Calculations on TiW2C2 (Immm) with PBEsol+DMFT yield an electronic heat capacity coefficient γ of 5.210 mJ/(mol K²). Calculations on Sc3Rh2Al (P4/mmm) with PBEsol+DMFT yield an electronic heat capacity coefficient γ of 7.470 mJ/(mol K²). Calculations on beta-MgCl2 (P-3m1) with r²SCAN+rVV10 yield an isochoric heat capacity (50 K) of 14.4 J/(mol K), an isochoric heat capacity (100 K) of 39.3 J/(mol K), an isochoric heat capacity (200 K) of 61.5 J/(mol K), an isochoric heat capacity (298 K) of 68.4 J/(mol K), an isochoric heat capacity (600 K) of 73.2 J/(mol K) and an isochoric heat capacity (1000 K) of 74.1 J/(mol K). When MgCl2 (chloromagnesite, R-3m) is measured, the heat capacity is 71.38 J/(mol K) (298 K). With DFT-PBEsol, we obtain for V (Im-3m) a mean linear thermal expansion coefficient at 300 K of 8.135 10⁻⁶/K, a mean Grüneisen parameter at 300 K of 1.541, a heat capacity at constant pressure at 300 K of 24.59 J/(mol K) and an entropy at 298.15 K of 30.00 J/(mol K). Measurements on V (Im-3m) find a linear thermal expansion coefficient of 8.28 10⁻⁶/K (bcc, 293 K), a Grüneisen parameter of 1.324 (derived from tabulated expansion, bulk modulus, density and specific heat), a heat capacity of 24.5 J/(mol K) (bcc, 273 to 373 K) and a standard entropy of 7.01 cal/(mol K) (298 K). Calculations on Ca4Ga3 (R-3m) with DFT-r2SCAN yield an energy above hull of 89 meV/atom, a cohesive energy of 2.80 eV/atom, a states at Fermi level of 0.52 per eV per atom, an unenhanced Sommerfeld coefficient of 8.47 mJ/(mol K²) and a density of 3.16 g/cm³. Calculations on rock-salt ZrC (Fm-3m) with DFT-r2SCAN yield a volume at 300 K of 13.18 Å³/atom, a density at 300 K of 6.50 g/cm³, a static bulk modulus of 230 GPa, a bulk modulus at 0 K of 226 GPa, a bulk modulus at 300 K of 224 GPa and a heat capacity at constant pressure at 300 K of 38.4 J/(mol K). Measurements on it find a volume of 12.98 Å³/atom (298 K, diffraction), a density of 6.73 g/cm³ (cubic, 293 K), a bulk modulus of 206 GPa (298 K) and a heat capacity of 38.1 J/(mol K) (301.41 K, zone-refined, 11.20 wt% C). With DFT-r2SCAN, we obtain for Bi2CuIrO8 (Cmmm) an energy above hull of 90 meV/atom, a cohesive energy of 4.04 eV/atom, a states at Fermi level of 0.18 per eV per atom, an unenhanced Sommerfeld coefficient of 5.2 mJ/(mol K²), a density of 8.94 g/cm³ and a formation energy with spin-orbit coupling of -0.777 eV/atom. Calculations on Cu3ScIn2O6 (C2/m) with PET-OMAD-S (machine-learned potential) yield a mean linear thermal expansion coefficient at 300 K of 1.839 10⁻⁶/K, a mean Grüneisen parameter at 300 K of 0.282, a heat capacity at constant pressure at 300 K of 241.6 J/(mol K) and an entropy at 298.15 K of 288.2 J/(mol K). With harmonic phonons in HSE06 (as a correction to r²SCAN's), we obtain for cuprite (Cu2O) (element: Cu) a ratio of the lowest phonon gap's upper edge to its lower (1 if there is no gap) by HSE06 of 1.45, a zero-point energy by HSE06 of 50.4 meV per atom, a vibrational entropy at 298 K by HSE06 of 90.9 J/(mol K), a harmonic heat capacity at 298 K by HSE06 of 61.8 J/(mol K), a mean frequency of Cu's vibrations by HSE06 of 151 cm⁻¹ and a mean force constant of Cu by HSE06 of 156 N/m. In experiments on it, the standard entropy is 92.9 J/(mol K) (cubic, 298 K) and the heat capacity is 63.64 J/(mol K) (cuprite, 298 K). With DFT-r2SCAN, we obtain for Ag2FeSnS4 (I-42m) an isochoric heat capacity (50 K) of 69.6 J/(mol K), an isochoric heat capacity (100 K) of 120.0 J/(mol K), an isochoric heat capacity (200 K) of 168.8 J/(mol K), an isochoric heat capacity (298 K) of 184.0 J/(mol K), an isochoric heat capacity (600 K) of 195.2 J/(mol K) and an isochoric heat capacity (1000 K) of 198.4 J/(mol K). Calculations on NbIr3 (Pm-3m) with DFT-r2SCAN yield an isochoric heat capacity (50 K) of 26.4 J/(mol K), an isochoric heat capacity (100 K) of 66.8 J/(mol K), an isochoric heat capacity (200 K) of 89.6 J/(mol K), an isochoric heat capacity (298 K) of 95.2 J/(mol K), an isochoric heat capacity (600 K) of 98.4 J/(mol K) and an isochoric heat capacity (1000 K) of 99.2 J/(mol K). With PBEsol, harmonic, at constant volume, we obtain for B2 ScCo a harmonic heat capacity at 298 K by PBEsol of 46.2 J/(mol K).